DFT results

Br2 Se3 (C2) was studied in r2SCAN+rVV10, where its net magnetic moment equals 0.00 μB/atom.
CuAu-ordered GaAlAs$_{2}$ (P-4m2) (+2.4% biaxial strain parallel to (110), zero out-of-plane strain) was studied in PBEsol, where its mean distance to the nearest neighbour equals 2.500 Å, its shortest distance from As to its first shell of neighbours equals 2.498 Å and its longest distance from As to its first shell of neighbours equals 2.506 Å.
Mo1 P3 Ta1 V1 (P3m1) was studied in PBEsol, where its density of states within about 0.2 eV of the Fermi level equals 0.410 states/eV per atom, its shear modulus (Hill average) equals 135.4 GPa, its Young's modulus (Hill average) equals 334.9 GPa, its elastic constant C11 equals 317.0 GPa, its elastic constant C12 equals 109.1 GPa and its elastic constant C13 equals 168.0 GPa.
C1 Mo2 N1 Zr2 (I-4m2) was studied in r2SCAN, where its elastic constant C33 equals 186.9 GPa, its elastic constant C44 equals 72.29 GPa, its Drude plasma energy (mean over directions) equals 3.031 eV, its Drude plasma energy (along c) equals 2.140 eV, its resistivity times mean free path, ρλ (mean over directions) equals 14.95 10⁻¹⁶ Ω m² and its resistivity times mean free path, ρλ (in the basal plane) equals 11.78 10⁻¹⁶ Ω m².
Within r2SCAN, B2 Ce1 Ir2 (Fddd) is found to have a density of 12.05 g/cm³, an energy above competing phases of -69 meV/atom and a cohesive energy of 6.95 eV/atom.
C3 Hf2 Zr1 (P-3m1) was studied in PBE, where its density of states within about 0.2 eV of the Fermi level equals 0.143 states/eV per atom.
Ta1 Te4 V1 (P2/m) was studied in MS2, where its net magnetic moment equals 0.27 μB/atom.
KCoO2 (P63/mmc) was studied in r2SCAN, where its density equals 4.92 g/cm³ and its cohesive energy equals 4.23 eV/atom. When KCoO2 (tetragonal, P4/nmm) is measured, the density is 3.65 g/cm³ (powder, directly measured, not X-ray density).
double perovskite barium zinc tungstate (at 4 GPa) was studied in PBEsol, where its lowest optical phonon at the zone centre (negative if imaginary) equals 106.8 cm⁻¹, its mean lattice thermal conductivity at 300 K equals 5.051 W/(m K) and its mean lattice thermal conductivity at 300 K with a single isotope of each element equals 5.087 W/(m K).
MgCN2 (R-3m) was studied in GW (G0W0 from PBE), where its calculated band gap equals 6.25 eV.
Within PBEsol, Cl1 H3 Li4 (Pm-3m) is found to have a volume of 11.2 Å³/atom.
1T-palladium ditelluride was studied in PBE, where its lowest optical phonon at the zone centre (negative if imaginary) equals 77.28 cm⁻¹.
Within r2SCAN, Al4 Co1 Ni2 (P4/mmm) (remark: the magnetic order is undecided) is found to have a largest atomic moment of 1.22 μB, a magnetisation of 0.18 T, a size of the spin polarisation at Fermi level of 8 % and a lead of parallel spins over the best other order of 2.7 meV per magnetic atom.
barium zirconium selenide (Pnma) was studied in r2SCAN+rVV10, where its shear modulus equals 31 GPa and its Young's modulus equals 80 GPa.
Within PET-OMAD-S (machine-learned potential), Co1 Ta2 (I4/mcm) is found to have a volume of 15.1 Å³/atom. When it is measured, the volume is 15.49 Å³/atom (diffraction).
Within PBE, α-lithium iodate is found to have a volume of 13.9 Å³/atom. Experimentally, it has a volume of 13.44 Å³/atom (diffraction).